{"formula": "sillenite-type bismuth silicon oxide", "case": "single point on the r2SCAN geometry", "experiment": "band gap = 3.25 eV (298 K)", "xc": "DD-RSH-CAM with spin-orbit coupling", "calculated band gap [eV]": 3.91}
{"formula": "3R-NbS2", "sg": "R3m", "case": "-0.5% biaxial strain in the (0001) plane", "experiment": "unstrained NbS2 (P63/mmc): band gap = 0 eV (a metal, no gap)", "xc": "HSEsol", "calculated band gap [eV]": 0.00}
{"formula": "Li2Rb3F6", "sg": "Fmmm", "xc": "hybrid DFT (HSE06)", "calculated band gap [eV]": 0.00}
{"formula": "CuCsS6", "sg": "P-1", "case": "r2SCAN+rVV10 optimized structure", "experiment": "band gap = 2.2 eV", "xc": "mTASK", "calculated band gap [eV]": 1.64}
{"formula": "SnCdCu2Te2S2", "sg": "Fmm2", "xc": "HISS", "calculated band gap [eV]": 1.06}
{"formula": "Ba4Ge3S9Cl2", "sg": "P63", "case": "r2SCAN+rVV10 optimized structure", "experiment": "band gap = 2.91 eV (hexagonal)", "xc": "PBE0", "calculated band gap [eV]": 4.49}
{"formula": "B2PSb(11-20) surface", "sg": "R3m", "case": "slab thickness = 3.5 Å", "xc": "rev-vdW-DF2", "calculated band gap [eV]": 1.23}
{"formula": "TiAg2Cs2S4", "sg": "C222", "experiment": "TiAg2Cs2S4 (P42/mcm): band gap = 2.44 eV (optical absorption)", "xc": "hybrid DFT (HSE06)", "calculated band gap [eV]": 2.52}
{"formula": "Np2CrK2S6", "sg": "C2/m", "xc": "r2SCAN+rVV10", "calculated band gap [eV]": 0.42}
{"formula": "niobium monoxide", "sg": "Pm-3m", "case": "under 7.5 GPa pressure", "experiment": "NbO (NaCl type, Pm-3m) at ambient pressure: band gap = 0 eV (a metal, no gap)", "xc": "hybrid DFT (HSE06)", "calculated band gap [eV]": 0.00}
{"formula": "Y5Co2In2", "sg": "P-1", "xc": "DFT (r2SCAN)", "calculated band gap [eV]": 0.00}
{"formula": "Pu2HgF7", "sg": "P-1", "xc": "r2SCAN+U", "calculated band gap [eV]": 0.00}
{"formula": "La6PS5", "sg": "C2/m", "xc": "N12", "calculated band gap [eV]": 0.00}
{"formula": "triiron tetraselenide", "sg": "Fd-3m", "experiment": "Fe3Se4 (C2/m): band gap = 0 eV (metallic, no gap)", "xc": "DFT (r2SCAN)", "remark": "not the ground state", "calculated band gap [eV]": 0.00}
{"formula": "YIrGa", "sg": "Pnma", "case": "(001) surface, 15.4 Å film", "xc": "r2SCAN+SOC", "calculated band gap [eV]": 0.00}
{"formula": "MnCu6La4S10", "sg": "P-1", "xc": "hybrid DFT (HSE06)", "calculated band gap [eV]": 2.52}